Rb2FeTe3O12 (R-3m, #166) | r²SCAN | me*: 1.70 m_0
zinc-blende GaAs (F-43m), As on Ga's site next to Be on Ga's site | r²SCAN | ε(0/1+) − Ev: 0.45 eV | ε(1−/0) − Ev: 0.84 eV
Tl3Co(NO2)6 (Fm-3, #202) | r2SCAN+U (remark: without LO-TO splitting) | maximum zone-center phonon frequency (no LO-TO splitting): 1419 cm⁻¹
Ca3Ga2P4 (C2/c), at 600 K | r²SCAN | frequency below which phonons contribute 50% of κL: 48 cm⁻¹ | frequency below which phonons contribute 90% of κL: 173 cm⁻¹
MgCu2SnS4 (P-42m, #111) | PET-OMat-S (machine-learned potential) | directionally averaged lattice thermal conductivity κL at 300 K: 4.806 W/(m·K) | basal-plane (⊥ c) lattice thermal conductivity at T = 300 K: 5.013 W/(m·K) | c-axis κ_lat at 300 K: 4.393 W/(m·K) | directionally averaged lattice thermal conductivity at 300 K without isotope scattering: 4.848 W/(m·K)
Mg3ReN4 (Pmn21) | r²SCAN | density ρ: 5.09 g/cc | cohesive energy: 4.75 eV atom⁻¹
FeSi-type PdGa(100) on cubic PbS(100) | r2SCAN+rVV10 (remark: this method failed a lab check: work of separation) | work of separation (WoS): 0.92 J/m^2
ordered Zr0.5Ti0.5Au2 (P4/mmm, #123) | r²SCAN | η of the EFG at Zr: 0.00 | frequency of the uppermost Zr NQR line: 0.272 MHz | main component Vzz of the EFG tensor at Ti: 1.08 ×10²¹ V/m² | η of the EFG at Ti: 0.00
SrGeO3 (P212121, #19) | r²SCAN | gravimetric heat capacity at constant volume (298 K): 0.461 J/g·K
C20H28N6O6 (P-1, #2) | r2SCAN+rVV10 | elastic stiffness constant C45: -6.7 GPa | elastic stiffness constant C46: 0.7 GPa | elastic stiffness constant C56: -2.1 GPa
Sr2Ir3Zn9 (C2/c, #15) | r²SCAN | Sr 4d PDOS at EF (states/eV/Sr atom): 0.64 | Ir 5d PDOS at EF (states/eV/Ir atom): 0.53 | Zn 3d PDOS at EF (states/eV/Zn atom): 0.012
TaAlC2 (P4/mmm, #123) | SevenNet-0 (machine-learned potential) | C44: 122.5 GPa | νH: 0.248 | longitudinal wave speed cL in a polycrystal: 6.654 km s⁻¹ | transverse acoustic velocity vT in polycrystalline form: 3.849 km s⁻¹ | Debye temperature ΘD from the average sound velocity: 577.2 K
Sr2AuO2Cl (R-3m) | MACE-MPA-0 (machine-learned potential) | lowest optical phonon frequency at Γ (imaginary shown as negative): 43.76 cm⁻¹
NaBaAgGeS4 (I-4, #82) | r²SCAN | main component Vzz of the EFG tensor at Na: 1.63 ×10²¹ V/m² | η of the EFG at Na: 0.00 | Na quadrupolar coupling constant CQ (absolute value): 4.09 MHz | frequency of the uppermost Na NQR line: 2.05 MHz | main component Vzz of the EFG tensor at Ag: 12.4 ×10²¹ V/m² | η of the EFG at Ag: 0.00
LaPt5Sn2 (Immm, #71) | r²SCAN | main component Vzz of the EFG tensor at La: 11.3 ×10²¹ V/m² | η of the EFG at La: 0.48 | La quadrupolar coupling constant CQ (absolute value): 56.5 MHz | frequency of the uppermost La NQR line: 11.8 MHz | main component Vzz of the EFG tensor at Sn: 15.8 ×10²¹ V/m² | η of the EFG at Sn: 0.06
TlAsO3 (P-31c, #163) | r2SCAN + SOC | valence-band spin-splitting energy: 0.00 meV | VB spin-splitting coefficient α: 0.00 eV Å | conduction-electron spin splitting: 0.00 meV | spin-splitting coefficient αCB: 0.00 eV Å
CdSnAsP (I212121, #24), lithium substitutional on cadmium (Li_Cd) | r2SCAN+rVV10 with HSE06 band edges | ε(1−/0) − Ev: 0.03 eV | Ec − ε(1−/0): 0.72 eV
rutile SnO2 | GGA-PBEsol | average volume per atom: 12.2 A^3/atom; vs measured: volume 11.92 Å³/atom (diffraction)
cubic LaS(100) on NaCl-type NdTe(100) | r2SCAN+rVV10 | work of separation (WoS): 0.708 J/m^2 | closest atomic contact across the interface: 3.25 angstrom | contact potential difference Φ(film) − Φ(substrate): -0.992 eV
Be3SeS2 (Cmc21, #36) | Slack's formula on r2SCAN's elastic constants | phonon thermal conductivity at T = 300 K (Slack model): 18.1 W/(m·K)
B2CS (I-42d, #122) | HSE | net magnetization: 0.00 Bohr magnetons per atom
Ba2PdAg (Fm-3m) | r²SCAN | intensity reflection coefficient at 450 nm: 51 % | intensity reflection coefficient at 550 nm: 48 % | intensity reflection coefficient at 633 nm: 47 % | intensity reflection coefficient at 650 nm: 47 %
La6MnZnN2 (I4/mmm), -2.4% biaxial strain in the (110) plane | MACE-MPA-0 (machine-learned potential) | lowest optical phonon frequency at Γ (imaginary shown as negative): 32.03 cm⁻¹
LaCe3Se4 (Cmmm) | r2SCAN+rVV10 | calculated Eg: 0.00 eV